Calculated properties

| Formula | Symmetry | System | Theory | Result | observed |
|---|---|---|---|---|---|
| γ-MoC | P-6m2 | at 2.5 GPa | PET-OMAD-S (machine-learned potential) | absolute entropy at 298.15 K 27.80 J/(mol K) | MoC (phase not stated) at ambient pressure: standard entropy = 36.67 J/(mol K) (298 K) |
| K2PdBr4 | #123 | - | PET-OMAD-S (machine-learned potential) | absolute entropy at 298.15 K 327.60 J/(mol K) | - |
| CaCd2As2 | #164 | - | PBEsol | absolute entropy at 298.15 K 200.25 J/(mol K) | - |
| YLuP2O8 | #119 | - | PBEsol | absolute entropy at 298.15 K 193.3 J/(mol K); long-wavelength index of refraction (isotropic average) 1.836; birefringence Δn (ne − no) 0.107 | - |
| ordered Hf0.75Ti0.25N | #123 | - | PET-OMAD-S (machine-learned potential) | absolute entropy at 298.15 K 41.84 J/(mol K) | - |
| 2H-Ge | - | at 6 GPa | PET-OMAD-S (machine-learned potential) | absolute entropy at 298.15 K 32.07 J/(mol K) | Ge (Fd-3m) at ambient pressure: standard entropy = 31.1 J/(mol K) (298.15 K, evaluated compilation) |
| ordered Ta0.5Nb0.5C | #164 | - | PET-OMAD-S (machine-learned potential) | absolute entropy at 298.15 K 38.76 J/(mol K) | - |
| BaAgBi | P63/mmc | - | PBEsol | absolute entropy at 298.15 K 155.25 J/(mol K) | - |
| TiNbN2 | #187 | - | PET-OMAD-S (machine-learned potential) | absolute entropy at 298.15 K 58.04 J/(mol K) | - |
| hcp Re | P63/mmc | - | PBEsol | absolute entropy at 298.15 K 36.55 J/(mol K) | standard entropy = 36.48 J/(mol K) (298 K) |
| NbIr | #123 | - | PET-OMAD-S (machine-learned potential) | absolute entropy at 298.15 K 73.94 J/(mol K) | - |
| ZrTaC2 | P4/mmm | - | PET-OMAD-S (machine-learned potential) | absolute entropy at 298.15 K 74.16 J/(mol K) | - |
| ordered In0.5Al0.5P | #156 | - | PET-OMAD-S (machine-learned potential) | absolute entropy at 298.15 K 54.62 J/(mol K) | - |
| RhAl3 | #187 | - | PBEsol | absolute entropy at 298.15 K 107.92 J/(mol K) | - |
| rhombohedral Al4C3 | - | at 20 GPa | PBEsol | absolute entropy at 298.15 K 76.72 J/(mol K) | Al4C3 (trigonal, R-3m) at ambient pressure: standard entropy = 89 J/(mol K) (298.15 K) |
| Pb3STe2 | P-3m1 | - | PBEsol | absolute entropy at 298.15 K 308.94 J/(mol K) | - |